DFT results

Task: estimate the r2SCAN meta-GGA result for trinickel silicide (Ni3Si) (space group Pm-3m).
Answer: mean atomic volume 10.4 Å³ per atom

Q: What does PET-MAD-S 1.6 (machine-learned potential) give for silver tetrathiophosphate (Ag3PS4) (space group P-43m) ((111) plane strained biaxially by +1.5%, remaining dimensions unchanged)?
A: The frequency of the lowest Γ-point optical mode (negative values denote imaginary frequencies) is 28.74 cm^-1.

Q: What does r2SCAN meta-GGA give for bismuth metasilicate (Bi2SiO5) (space group C2/c)?
A: The effective mass of electrons at an angle of 3° to [10−1] is 0.76 m0, the conduction-band effective mass along b is 0.92 m0 and the effective mass of electrons at an angle of 15° to [101] is 1.4 m0.

Task: estimate the r²SCAN+rVV10 result for Rb2PbPuSe4 (space group P2/m).
Answer: m_e* 8.30 m0

Q: What does HSE06 hybrid DFT give for Ca2AuBi (space group P4/mmm)?
A: The computed bandgap is 0.00 eV.

Task: estimate the r²SCAN+rVV10 result for Fm-3m Ag(110) on I-43m Li3NbO4(100), fit 3.
Answer: closest atomic contact across the interface 2.53 Å and interfacial dipole 0.950 eV

Q: What does HSE06 hybrid DFT give for substitutional Hf on the Ti site in a-TiO (atomic ratio Ti:O = 33.3:66.7) (remark: this method failed its lab check; a learned potential made the glass)?
A: The site-to-site standard deviation of the ε(+1/0) transition level relative to the valence band maximum is 0.24 eV.

Task: estimate the r2SCAN meta-GGA result for Ca3Au deposited on amorphous Al2O3 (remark: a learned potential made the glass; this method failed a lab check: effective work function on HfO₂).
Answer: effective workfunction Φ_eff 3.26 eV

Task: estimate the rSCAN result for HgSb2S2Cl2 (space group C2/m) (remark: doubtful: it includes the strain energy of another functional's geometry).
Answer: formation energy from the elements -0.51 eV atom⁻¹

Task: estimate the HSE06 hybrid DFT result for Ba2CaIrO6 (space group Fm-3m).
Answer: mean atomic volume 14.6 Å³ per atom
Measurements on it find a volume of 14.63 Å³/atom (298 K, diffraction).

Q: What does r²SCAN+rVV10 give for C9H14F5PSe (space group P-1)?
A: The electron effective mass along [01−1] is 3.8 m0 and the electron m* (∥ a) is 19 m0.

Q: What does r2SCAN meta-GGA give for Fe2AuAl (space group I4/mmm)?
A: The m(Fe) is 2.89 μ_B, the m(Au) is 0.04 μ_B and the m(Al) is -0.12 μ_B.

Q: What does r²SCAN+U give for BaPuO2 (space group R-3m)?
A: The real permittivity ε′ at 633 nm is -1.5 and the imaginary dielectric function ε_2(633 nm) is 4.4.

Q: What does r2SCAN meta-GGA give for Pd7CuP2 (space group I4/mmm)?
A: The real permittivity ε′ at 633 nm is -2.9 and the imaginary dielectric function ε_2(633 nm) is 15.

Q: What does HSE06 hybrid DFT give for YAgTe2 (space group P2/m)?
A: The computed lowest direct bandgap is 1.665 eV.

Task: estimate the r2SCAN meta-GGA result for Rb4NpPu3O12 (space group Immm).
Answer: nearest-neighbour Pu–O distance 1.96 Å, nearest-neighbour Np–O distance 2.01 Å and nearest-neighbour Rb–O distance 3.06 Å

Task: estimate the r2SCAN meta-GGA result for VWSi2 (space group Pm).
Answer: mean atomic volume 13.7 Å³ per atom

Q: What does r2SCAN meta-GGA give for Ba2IrO3 (space group Immm)?
A: The K_0 is 109 GPa.

Q: What does r2SCAN meta-GGA give for CuInGeS4 (space group I-4)?
A: The formation energy from the elements is -0.55 eV atom⁻¹.

Task: estimate the r²SCAN with spin-orbit coupling result for Zn2SnSb2 (space group C2/m).
Answer: signed inversion gap at the r2SCAN level (positive if normal, negative if inverted) 0.20 eV

Q: What does r2SCAN meta-GGA give for VRe (space group Pm-3m)?
A: The mean atomic volume is 13.8 Å³ per atom.

Task: estimate the r²SCAN+U result for TlCu(SO4)2 (space group P-3).
Answer: magnetic moment per atom 0.17 μB per atom

Q: What does r2SCAN meta-GGA give for NbNiRuPt (space group Pmmm)?
A: The imaginary dielectric function ε_2 (interband only) at 0.5 eV is 29, the imaginary dielectric function ε_2 (interband only) at 0.75 eV is 31, the imaginary dielectric function ε_2 (interband only) at 1 eV is 36, the imaginary dielectric function ε_2 (interband only) at 1.25 eV is 49, the imaginary dielectric function ε_2 (interband only) at 1.5 eV is 57 and the imaginary dielectric function ε_2 (interband only) at 2 eV is 45.

Task: estimate the r²SCAN+rVV10 with HSE06 band edges result for Cd on the Te site in MgCd2Te3 (space group Cc) (position 4a, x/a = 0.38, y/b = 0.42, z/c = 0.13) (remark: further charges may be stable).
Answer: transition level ε(+2/0) measured from the VBM 1.02 eV and transition level ε(+2/0) measured down from the CBM 1.13 eV